At the r2SCAN level, RuCu2Ga7 (space group P4/mnc) shows an ω_p,mid/ω_p,max (principal values) of 1, a solar absorptance α_s (flat surface) of 39 %, a light transmittance τ_v of a layer of thickness 10 nm under daylight illumination of 14 %, a localised surface plasmon Q factor (−ε_1/ε_2) for 532 nm light of 0.00, a reflectance (532 nm) of 60 % and a ΔR between polarizations at 532 nm of 2 points.
At the r2SCAN+SOC level, V6MnFe (space group P4/mmm) shows a magneto-crystalline anisotropy energy density K_MCA of 0.0076 MJ/m³, an E_MCA of 0.0006 meV per magnetic atom and a spin contribution to the magnetization of 0.25 T.
At the r2SCAN+rVV10 level, a-Si0.15B0.17N0.38H0.3 (density 1.950 g/cm³) (remark: a learned potential made the glass) shows a harmonic specific heat at 500 K of 1.36 J g⁻¹ K⁻¹ and a harmonic specific heat at 600 K of 1.50 J g⁻¹ K⁻¹.
According to r2SCAN+rVV10, RhOF (space group Pmmn) (at 300 K) has a median group speed of heat-carrying modes in the direction of poorest heat conduction of 1.4 km/s and a median τ_ph (heat carriers, lowest-κ direction) of 25 ps.
At the r2SCAN+rVV10 level, KBaInBr6 (space group P-31c) shows a size of the Ba NMR quadrupolar coupling C_Q of 36.9 MHz, a highest Ba NQR frequency of 18.5 MHz, a zz component of the In electric-field-gradient tensor in its principal axis system of -0.15 ×10²¹ V/m², an In-site field-gradient asymmetry parameter of 0.00, a size of the In NMR quadrupolar coupling C_Q of 2.79 MHz and a highest In NQR frequency of 0.466 MHz.
According to r2SCAN, CaAgScSe3 (space group Cmcm) has an E_g (r2SCAN, no SOC) of 1.23 eV.
At the r2SCAN level, CdHPO3 (space group R-3) (at 600 K) shows a median heat-carrier MFP of 11 nm, a median group velocity v_g of the heat carriers of 2.4 km/s and a median lifetime of heat-carrying phonons of 4.1 ps.
At the r2SCAN level, Zr6In2ON (space group I4/mmm) shows a size of the O NMR quadrupolar coupling C_Q of 2.17 MHz, a highest O NQR frequency of 0.650 MHz, a zz component of the N electric-field-gradient tensor in its principal axis system of 2.96 ×10²¹ V/m², a N-site field-gradient asymmetry parameter of 0.00, a size of the N NMR quadrupolar coupling C_Q of 1.46 MHz and a highest N NQR frequency of 1.10 MHz.
According to HSE06, In2Mo3O12 (space group Pbcn) has a theoretical bandgap energy of 5.50 eV.
According to r2SCAN, Co2Zr3B2N3 (space group I4/mmm) has an atomic volume of 10.6 Å³/atom.
According to an estimate of Ce³⁺'s light (PBEsol ΔSCF and a learned potential's force constants, scaled to measurement), GdTa3O9 (space group P21/m) has an estimated Ce³⁺ 5d–4f photoluminescence (PL) energy of 2.88 eV.
At the PBEsol level, Ga3Al2PSb4 (space group R3m) (-2.4% uniaxial strain along [11-20]) shows an atomic volume of 26.8 Å³/atom.